DFT results

Ca2InH2 (I4/mmm) by DFT-PBEsol => largest atomic moment 0.11 μB, magnetisation 0.05 T, size of the spin polarisation at Fermi level 54 %
Sr2YbSbO6 (P21/c) by DFT-r2SCAN => largest atomic moment 0.94 μB, magnetisation 0.08 T
BaMnSi2O6 (P21) by r2SCAN+U => largest atomic moment 4.12 μB, magnetisation 0.00 T, lead of parallel spins over the best other order -20.8 meV per magnetic atom
In$_{2}$NiS$_{4}$ (P$\bar{3}$m1) by r2SCAN+rVV10 => largest atomic moment 1.45 μB, magnetisation 0.00 T, lead of parallel spins over the best other order -5 meV per magnetic atom
UVF6 (Fm-3m) by r2SCAN+U => largest atomic moment 2.22 μB, magnetisation 0.38 T, lead of parallel spins over the best other order 18 meV per magnetic atom
MnBiO$_{3}$ (R3) by r2SCAN+U => largest atomic moment 3.83 μB, magnetisation 0.75 T, size of the spin polarisation at Fermi level 100 %, lead of parallel spins over the best other order 28 meV per magnetic atom [experimental value: MnBiO3 (monoclinic distorted perovskite, C2/c): saturation moment per atom 0.784 μB (magnetization); MnBiO3 (monoclinic perovskite, C2): ordered moment 3.2 μB (for Mn, 20 K, neutron powder diffraction)]
Ni$_{3}$O$_{6}$H$_{4}$ (C2/m) by DFT-r2SCAN => largest atomic moment 1.62 μB, magnetisation 0.00 T, lead of parallel spins over the best other order -7 meV per magnetic atom
UCr$_{2}$O$_{6}$ (P$\bar{3}$1m) by r2SCAN+rVV10 => largest atomic moment 2.28 μB, magnetisation 0.00 T, lead of parallel spins over the best other order -52 meV per magnetic atom